First-principles data

film of SrMoO4 (001) on Si (100) by r2SCAN+rVV10 → work of separation 1.15 J/m², shortest distance across 1.65 Å, interface dipole -0.670 eV
Li2GaScO4 (P2/m) by r2SCAN+D3(BJ) → formation energy -2.72 eV/atom
HfZr3O8 (I-42m), electrons by HSE06+SOC → Seebeck coefficient at 300 K (doping 1e+18 per cm³) -488 μV/K, Seebeck coefficient at 300 K (doping 1e+19 per cm³) -292 μV/K, Seebeck coefficient at 300 K (doping 1e+20 per cm³) -120 μV/K, Seebeck coefficient at 300 K (doping 1e+21 per cm³) -52 μV/K
CaTa2O6 (P-31m) by r2SCAN → energy above hull 46 meV/atom, cohesive energy 7.14 eV/atom, density 6.91 g/cm³, formation energy with spin-orbit coupling -3.241 eV/atom
InGa2AuAs4 (Pmm2) by r2SCAN (remark: without LO-TO splitting) → highest zone-center phonon frequency 252 cm-1
Ta3Co2Rh3 (Cmmm) by LDA (remark: doubtful: it includes the strain energy of another functional's geometry) → formation energy -0.35 eV/atom
ThAl2 (Fd-3m) by r2SCAN → states at the Fermi level per eV per atom of its element (Th 6d) 1.26, states at the Fermi level per eV per atom of its element (Th 5f) 0.51, states at the Fermi level per eV per atom of its element (Al 3p) 0.26
La2O3 (R-3c) by r2SCAN → gap slope with pressure 5.2 meV/GPa, theoretical gap slope with log volume -0.49 eV, theoretical least direct gap slope with log volume -1.15 eV, hydrostatic bulk modulus 95.9 GPa; vs experiment: La2O3 (P-3m1): bulk modulus 102 GPa (powder, high-pressure X-ray diffraction)
(001)-oriented CaP4 surface (P21/c), Ca termination above P, from the bulk band edges by HSE06 → surface electron affinity 3.07 eV
film of Ti (0001) on HfSiS (001) by r2SCAN+rVV10 → work of separation 3.04 J/m², shortest distance across 2.43 Å, contact potential -0.0562 eV
TiNbAuAl (Pmmm) by r2SCAN → shear modulus 50.0 GPa, Young's modulus 135 GPa, Poisson ratio 0.35, density 9.15 g/cm³, hydrostatic bulk modulus 151 GPa, universal anisotropy index 3.5
PbVF5 (I4/m) by r2SCAN+U → electron density of states mass 9.3 m_e, effective density of conduction states at 300 K 7.1e+20 per cm³, distance to the next conduction band of its spin 0.00 eV, distance to the conduction bottom of the other spin 0.64 eV, hole density of states mass 20 m_e, effective density of valence states at 300 K 2.3e+21 per cm³
CaBiO3 (Pnma) by r2SCAN → width of hyperbolic range 0.82 eV, mean interband ε2 from 800 to 2500 nm 5.3
Cd4HfSn3O12 (P-1) by PBEsol → theoretical band gap 1.40 eV
Cu2InBS4 (I-42m), temperature: 300 by r2SCAN → lattice thermal conductivity along c at 300 K by the Boltzmann equation in r2SCAN 4.86 W/(m K)
CaS3 (Aea2), -2.25% biaxial strain in the (001) plane, other dimensions held by HSE06 → theoretical smallest direct gap 1.888 eV
rock salt SrS, hydrogen interstitial (H_i), under the most favorable growth conditions for the defect by r2SCAN+rVV10 with HSE06 band edges → formation energy with Fermi level at valence band top (charge +1) 0.02 eV, formation energy with Fermi level at valence band top (charge 0) 2.64 eV, formation energy with Fermi level at valence band top (charge -1) 4.36 eV
Cu3(TeO3)2F2 (C2/m) by r2SCAN+rVV10 → electron mass within layers 14 m_e, electron density of states mass 16 m_e, effective density of conduction states at 300 K 1.6e+21 per cm³, distance to the next conduction band of its spin 0.00 eV, hole mass 2.3 m_e, hole mass within layers 1.8 m_e
Y2UAs3 (I4/mmm) by r2SCAN → electrons per atom (filled shells, Y 4d) 1.9, electrons per atom (filled shells, U 6d) 2.5, electrons per atom (filled shells, U 5f) 2.9, band centre from the Fermi level (filled shells, U 5f) -0.68 eV, electrons per atom (filled shells, As 4s) 1.5, band centre from the Fermi level (filled shells, As 4s) -10.71 eV
(10-19)-oriented Nb3Pt2B7 surface (P-3m1) by r2SCAN → work function 4.75 eV
SrSnVF6 (P-31c), 119Sn Mössbauer spectrum by r2SCAN → isomer shift against CaSnO3 or SnO2 (Sn) 4.53 mm/s, quadrupole splitting (Sn) -0.21 mm/s, field gradient Vzz (Sn) 2.51 ×10²¹ V/m², field gradient's asymmetry (Sn) 0.00
GaAl4Sb5 (Imm2) by r2SCAN's bands fitted to HSE06's (with spin-orbit coupling) → band gap of the bands used, in HSE06 with spin-orbit coupling 1.36 eV
Mg4PdGa (C2/c) by r2SCAN → width of hyperbolic range 0.00 eV, mean interband ε2 from 800 to 2500 nm 59
ZrTa3C4 (Pm-3m) by r2SCAN → volume 11.5 Å³/atom
YIn2Ga (P4/mmm) by r2SCAN → interband ε2 (0.5 eV) 37, interband ε2 (0.75 eV) 22, interband ε2 (1 eV) 38, interband ε2 (1.25 eV) 37, interband ε2 (1.5 eV) 37, interband ε2 (2 eV) 29
Zr4PbB2N2 (P-6m2) by PBEsol → density 8.40 g/cm³, energy above competing phases 59 meV/atom, states at Fermi level 0.41 per eV per atom
BaCu4Si2 (I4/mcm) by r2SCAN → unscreened plasma energy of free electrons 4.74 eV, least unscreened plasma energy over polarisations 4.45 eV, lowest plasmon 1.53 eV, width of clear window above plasmon 0.00 eV, sunlight absorbed by an opaque piece 47 %, daylight through a 10 nm film 37 %
C6H10N4O8S2Zn (P-1) by r2SCAN+rVV10 and r2SCAN → strongest infrared line 3349 cm-1, strongest infrared line's intensity 3798 km/mol, total infrared intensity 17519 km/mol, highest polar longitudinal frequency 3638 cm-1
Sc3BiSeS (Pmmm), m/n superlattice, m = 1, n = 1 by r2SCAN → mean distance from Se to its 6 nearest neighbours 2.763 Å
Ba3In9Sn2 (Immm) by r2SCAN → formation energy -0.47 eV/atom
Hf2TeSe4S2 (C2) by HSE06 → mean electron effective mass 0.97 m_e
BaVSe2S (Amm2) by r2SCAN → nearest neighbours (V–S) 2.35 Å, nearest neighbours (V–Se) 2.49 Å, nearest neighbours (Ba–S) 3.41 Å, nearest neighbours (Ba–Se) 3.43 Å